Values from experiment

compound & method & cell volume [Å³] \\
\hline
Bi2Pt3Se2 (I213, 28 atoms per cell, powder X-ray diffraction) & experiment & 612.7 \\
Tm3Fe5O12 (garnet, Ia-3d, 160 atoms per cell, X-ray diffraction) & experiment & 1854 \\
Lu2Cl2C (1T, P-3m1, 5 atoms per cell) & experiment & 101.9 \\
Fe (bcc, Im-3m, 2 atoms per cell, ferrite phase in carbon steel) & experiment & 23.55 \\
Zn3P3C6N2O12 (P212121, 104 atoms per cell, 298 K, diffraction) & experiment & 1505 \\
Sr3CaIr2O9 (P21/c, 60 atoms per cell, 300 K, diffraction) & experiment & 791.8 \\
InH6C2SeBr3 (Pnma, Z = 4, 120 K, diffraction) & experiment & 934.1 \\
LaAu2Si2 (ThCr2Si2 type, I4/mmm, 10 atoms per cell, X-ray powder diffraction) & experiment & 191.5 \\
Ba2CaReO6 (I4/m, Z = 2, 20 K, powder X-ray diffraction) & experiment & 292 \\
Tm4Os7Ge6 (U4Re7Si6 type, Im-3m, 34 atoms per cell) & experiment & 566.8 \\
LiUF5 (I41/a, 112 atoms per cell, 100 K, diffraction) & experiment & 1436 \\
Gd3Cu4Sn4 (Immm, Z = 2, diffraction) & experiment & 458 \\
HfC (NaCl type, Fm-3m, Z = 4, 293 K) & experiment & 98.55 \\
C6H4FN (P21/c, 48 atoms per cell, 100 K, diffraction) & experiment & 493.9 \\
CsCo2Se2 (I4/mmm, 10 atoms per cell, single crystal, 10 K, single-crystal neutron diffraction on a triple-axis spectrometer) & experiment & 227.5 \\
MnS (β, B3, F-43m, 8 atoms per cell) & experiment & 176.2 \\
YAsO4 (I41/amd, Z = 4, diffraction) & experiment & 297.6 \\
La3MnGaS7 (P63, Z = 2, diffraction) & experiment & 544.4 \\
Rb2PdI6 (Fm-3m, 36 atoms per cell, experimental value quoted from Schüpp et al.) & experiment & 1399 \\
Ba2MnMoO6 (Fm-3m, 40 atoms per cell, diffraction) & experiment & 547.7 \\
TmIO (P4/nmm, Z = 2, diffraction) & experiment & 138.5 \\
LaIr3Ga2 (hexagonal CeCo3B2-type, P6/mmm, 6 atoms per cell, powder X-ray diffraction) & experiment & 105.6 \\
C5H5OS (C2/c, Z = 8, 153 K, diffraction) & experiment & 1011 \\
GdTl3 (AuCu3 type, Pm-3m, 4 atoms per cell, X-ray diffraction) & experiment & 103.6 \\
LuIrSn (Fe2P type, P-62m, Z = 3) & experiment & 180.2 \\
CoSi2 (fluorite, Fm-3m, 12 atoms per cell, 298 K) & experiment & 154 \\
Sb2H6C3OF14 (Cmc21, Z = 4, 171 K, diffraction) & experiment & 1337 \\
Ir (Fm-3m, 4 atoms per cell) & experiment & 56.6 \\
C14H26NiO6 (P-1, 47 atoms per cell, 293 K, diffraction) & experiment & 406.9 \\
MnS (NaCl type (B1), Fm-3m, 8 atoms per cell, 130 K) & experiment & 140 \\
KSnAs (P63mc, Z = 2, diffraction) & experiment & 186.8 \\
Cu4As2O9 (P-1, Z = 2, diffraction) & experiment & 360.1 \\